First-principles data

| crystal | symmetry | system | theory | remark | volume [Å³/atom] | observed |
|---|---|---|---|---|---|---|
| Cs₃ReO₄ | I4̄2m, no. 121 | - | DFT-PBEsol | - | 23.4 | - |
| UReB₃ | P6₃/mmc, no. 194 | - | r²SCAN+SOC | - | 11.3 | volume = 11.40 Å³/atom (diffraction) |
| La3Au2Zn9 | Immm | - | DFT-r2SCAN | - | 19.5 | - |
| SrYAgS₃ | Pnma, no. 62 | - | DFT-r2SCAN | - | 23.5 | - |
| Ni₃Sn₂ | R3̄m, no. 166 | - | DFT-r2SCAN | - | 15.4 | - |
| Sc₂Ge₀.₇Si₁.₃O₇ | C2/m, no. 12 | random alloy | DFT-r2SCAN | - | 11.8 | - |
| H₄CrNBr₃ | P6₃, no. 173 | - | PET-OMat-S (machine-learned potential) | - | 18.2 | - |
| YbHAt | P4/nmm, no. 129 | - | r²SCAN+rVV10 | - | 24.0 | - |
| C₂₂H₂₂N₆O₄ | P1̄, no. 2 | - | r²SCAN+rVV10 | - | 8.9 | - |
| Hf₄ZnAlO₂ | P6̄m2, no. 187 | - | DFT-PBEsol | doubtful: it relaxed to a cell whose proportions differ from the given one's by over 8% | 15.2 | - |
| Li₂Ca₂MgSn₂Te₆ | R3m, no. 160 | - | r²SCAN+rVV10 | - | 28.9 | - |
| Bi₂PdHfSe₆ | P3̄m1, no. 164 | - | r²SCAN+rVV10 | - | 25.8 | - |
| ScCr₂W₃ | Cm, no. 8 | - | DFT-r2SCAN | - | 15.0 | - |
| Nb₄NiAs | P4/mcc, no. 124 | - | DFT-r2SCAN | - | 16.3 | - |
| BaLa₅Al₂N₂ | P4/mmm, no. 123 | - | DFT-r2SCAN | - | 27.6 | - |
| Ni₄CuSb | C2/m, no. 12 | - | DFT-r2SCAN | - | 12.0 | - |